1. InGa6N7 [R3m]: MACE-MPA-0 (machine-learned potential) G_H 87.53 GPa, E_VRH 219.4 GPa, elastic modulus C11 299.8 GPa, elastic modulus C12 87.67 GPa, elastic modulus C13 59.09 GPa, elastic modulus C33 321.8 GPa
2. Cd2Zn2S3Se [P3m1]: PET-OMat-S (machine-learned potential) G_H 20.12 GPa, E_VRH 53.83 GPa, elastic modulus C11 79.84 GPa, elastic modulus C12 40.76 GPa, elastic modulus C13 37.50 GPa, elastic modulus C33 110.1 GPa
3. Cr3Co [Pmmm]: MEAM (force field) G_H 39.20 GPa, E_VRH 110.1 GPa, isotropic Poisson ratio (VRH) 0.404, polycrystalline longitudinal sound velocity 5.654 km/s, polycrystalline shear wave velocity 2.268 km/s, Θ_D (elastic) 336.8 K
4. TiAu4 [Pnma]: EAM (force field) G_H 26.82 GPa, E_VRH 75.91 GPa, energy relative to the I4/m phase -1.47 meV atom⁻¹, isotropic Poisson ratio (VRH) 0.415, polycrystalline longitudinal sound velocity 3.413 km/s, polycrystalline shear wave velocity 1.299 km/s
5. Ag2CdSiSe4 [I-42m]: DFT-PBEsol G_H 15.46 GPa, E_VRH 42.61 GPa, elastic modulus C11 71.14 GPa, elastic modulus C12 51.85 GPa, elastic modulus C13 51.65 GPa
6. Hf2FeCu [P4/mmm]: MACE-MPA-0 (machine-learned potential) G_H 39.36 GPa, E_VRH 106.3 GPa, elastic modulus C11 177.8 GPa, elastic modulus C12 76.90 GPa, elastic modulus C13 96.24 GPa, elastic modulus C33 177.9 GPa
7. Cd4ZnO5 [R3m]: MACE-MPA-0 (machine-learned potential) G_H 18.93 GPa, E_VRH 53.18 GPa, elastic modulus C11 120.3 GPa, elastic modulus C12 72.15 GPa, elastic modulus C13 75.52 GPa, elastic modulus C33 162.1 GPa
8. ScHfIrCu [F-43m]: MACE-MPA-0 (machine-learned potential) G_H 52.29 GPa, E_VRH 140.4 GPa, elastic modulus C11 204.3 GPa, elastic modulus C12 120.0 GPa, elastic modulus C44 60.38 GPa, isotropic Poisson ratio (VRH) 0.342
9. rhombohedral perovskite potassium metaniobate: DFT-PBEsol G_H 48.11 GPa, E_VRH 129.0 GPa, elastic modulus C11 241.2 GPa, elastic modulus C12 97.21 GPa, elastic modulus C13 74.68 GPa
10. Hf2ZrNi4Ge2Si2 [Immm]: PET-OMat-S (machine-learned potential) G_H 91.05 GPa, E_VRH 229.3 GPa, isotropic Poisson ratio (VRH) 0.259, polycrystalline longitudinal sound velocity 5.523 km/s, polycrystalline shear wave velocity 3.150 km/s, Θ_D (elastic) 426.9 K
11. HfZr3CN2 [Imm2]: MACE-MPA-0 (machine-learned potential) G_H 122.3 GPa, E_VRH 306.5 GPa, isotropic Poisson ratio (VRH) 0.254, polycrystalline longitudinal sound velocity 6.667 km/s, polycrystalline shear wave velocity 3.831 km/s, Θ_D (elastic) 525.4 K
12. fcc copper: PET-MAD-S 1.6 (machine-learned potential) G_H 44.27 GPa, E_VRH 119.5 GPa, elastic modulus C11 164.2 GPa, elastic modulus C12 115.9 GPa, elastic modulus C44 66.29 GPa, isotropic Poisson ratio (VRH) 0.349 [experiment: shear modulus 46.4 GPa (polycrystal, 293 K, annealed electrolytic copper), Young's modulus 117 GPa (bulk material), C11 170 GPa (fcc, single crystal, 298 K), C12 124.9 GPa (single crystal, extrapolated to 0 K), C44 75.4 GPa (at room temperature, by averaging published measurements, on single crystals), Poisson's ratio 0.33 (fcc, polycrystal)]